DFT (r2SCAN) predicts that Cu6OF11 (P1) has a band gap pressure coefficient of -14.8 meV/GPa, a calculated band gap volume deformation potential of 1.36 eV, a d ln μ/d ln V of the magnetic moment μ of 0.13 and a bulk modulus of 91.6 GPa.
DFT (r2SCAN) predicts that Ti(SO4)2 (R3) has a band gap pressure coefficient of 45.5 meV/GPa, a calculated band gap volume deformation potential of -2.12 eV, a calculated logarithmic volume derivative of the minimum direct bandgap of -2.27 eV and a bulk modulus of 46.5 GPa.
hybrid DFT (HSE06) gives AgP2Se6 (C2/c) a calculated band gap Eg of 0.00 eV.
DFT (r2SCAN) predicts that zinc telluride (ZnTe) (P6_422) (+2.25% strain applied along the [0001] axis) (remark: without LO-TO splitting) has a top zone-centre optical mode of 182 cm-1. Experiment gives unstrained ZnTe (zinc blende, F-43m) a highest zone-centre phonon of 177 cm⁻¹ (single crystal, 300 K, off-resonance Raman).
DFT (r2SCAN) gives amorphous ZrCoNi (atomic ratio Zr:Co:Ni = 63:22:15) (remark: a learned potential made the glass) a mass density ρm of 7.228 g/cm^3, an average coordination number of 12.25, a mean bond length of 2.966 Å and a ΔE_form of -0.131 eV per atom.
DFT-LDA gives ZnCdCu4O6 (zinc cadmium copper oxide) (Pmm2) a density of states within about 0.4 eV of the Fermi energy of 0.326 states/eV per atom.
r²SCAN+rVV10 gives amorphous PSeS (atomic ratio P:Se:S = 11:62:27) (remark: a learned potential made the glass; this method failed its lab check; its conductivities tend to be low) a κAF(300 K) of 0.126 W/mK and a 300 K thermal diffusivity of 0.0989 mm²/s.
DFT (r2SCAN) gives the Mg-Co-In compound Mg2CoIn3 (P6_3/mmc) a Co 3d PDOS at EF (states/eV/Co atom) of 0.98, an In 5s PDOS at EF (states/eV/In atom) of 0.050 and an In 5p PDOS at EF (states/eV/In atom) of 0.29.
DFT (r2SCAN) gives the V-Mo-Cr compound VMo2Cr6 (C2/m) a resistivity–mean free path product along the worst axis of 23.6 ×10⁻¹⁶ Ω m².
DFT (r2SCAN) gives BaCa2In6O12 (P-6) a formation enthalpy of -2.24 eV per atom.
DFT (r2SCAN) predicts that a (001)-oriented surface of Ga2Si2O7 (P2_1/c) (top layer a half-occupied layer of O, then GaO) has an energy of occupied surface states above the valence band maximum of 1.32 eV and an average surface stress (fxx + fyy)/2 (positive in tension) of 1.2 N/m.
hybrid DFT (HSE06) predicts that electrons in the conduction band of Nd4Cu2O7 (neodymium copper oxide) (C2/m) has a thermoelectric power at 300 K and a carrier density of 1e+18 cm⁻³ of -401 uV/K, a thermoelectric power at 300 K and a carrier density of 1e+19 cm⁻³ of -210 uV/K, a thermoelectric power at 300 K and a carrier density of 1e+20 cm⁻³ of -67 uV/K and a thermoelectric power at 300 K and a carrier density of 1e+21 cm⁻³ of -58 uV/K.
r²SCAN+U gives MnSe3O9 (Cc) an average Bader charge of Mn of 1.67 e, an average Bader charge of Se of 2.62 e and an average Bader charge of O of -1.06 e.
DFT (r2SCAN) gives VPt8 (I4/mmm) a density of states within about 0.2 eV of the Fermi energy of 0.994 states/eV per atom.
r²SCAN with the coupling to phonons gives Sr4CdSi7 (strontium cadmium silicide) (Fmm2) a Sommerfeld coefficient γ (r2SCAN, SOC-corrected where applicable) of 17.18 mJ/(mol K²).
DFT (r2SCAN) gives InAl4AsSb4 (R3m) (+0.75% strain applied along the [11-20] axis) a strain energy Es of 0.416 meV/atom and a uniaxial stress (tension positive) of 0.605 GPa.
PET-MAD-S 1.6 (machine-learned potential) predicts that a (11-20)-oriented surface of Ga3Al2N3P2 (R3m) (6.8 Å slab) has an E_surf of 0.73 J/m^2.
RPBE predicts that a (110)-oriented surface of Mn3Os4Si (manganese osmium silicide) (Im-3m) (slab: large) has a DFT (RPBE) adsorption energy for N* of -0.97 eV, a DFT (RPBE) adsorption energy for O* of -0.74 eV and a difference in energy of adsorption (N minus O) at the GGA-RPBE level of -0.23 eV.
PBEsol+DMFT at 600 K with a fixed double counting, paramagnetic gives the Zr-V-Mo compound ZrVMo (Imma) a paramagnetic DMFT band gap of 0.0 eV, a mass renormalisation factor within DMFT of 1.17, an electronic specific heat coefficient γ per formula unit from dynamical mean-field theory of 10.5 mJ/(mol K²), a largest DMFT instantaneous local moment m_inst along the spin quantisation axis of 1.90 μ_B and a largest long-lived local moment along one axis in paramagnetic DMFT of 0.29 μ_B.
hybrid DFT (HSE06) predicts that Ba3SSe2 (C2/c) has a calculated direct band gap of 3.033 eV.
DFT (r2SCAN) gives the Mg-Al compound Mg3Al13 (Amm2) an unscreened Drude plasma energy of 9.07 eV, a smallest principal value of unscreened ħω_p of 8.89 eV, a lowest plasmon energy of 15.03 eV, a plasmonic figure of merit −ε′/ε″ at 633 nm of 1.3, a solar absorptance αs (opaque) of 11 % and a fraction of daylight transmitted by a 10-nm-thick film of 8 %.
r²SCAN+U+rVV10 gives MnFeO2(OH) (P-1) a maximum magnetic moment on an individual atom of 4.13 μ_B, a magnetisation μ0M of 0.00 T and an energy by which FM order is favored over the best competing order of -145 meV per magnetic atom.
DFT (r2SCAN) predicts that In2CrS4 (indium chromium sulfide) (Imma) has a N(EF) of 0.079 per eV per atom.
r²SCAN+rVV10 shifted to the HSE06 gap predicts that CdUBr6 (cadmium uranium bromide) (C2/m) has an energy at which direct absorption first reaches 1 per micrometre of 3.17 eV, a calculated E_onset − Eg of 0.21 eV, an energy at which direct absorption first reaches 10 per micrometre of 4.69 eV, a direct optical absorption coefficient α at λ = 589 nm of 0.00 per μm and an ideal solar cell efficiency for a 0.5 μm thick absorber with direct absorption only of 1.3 %.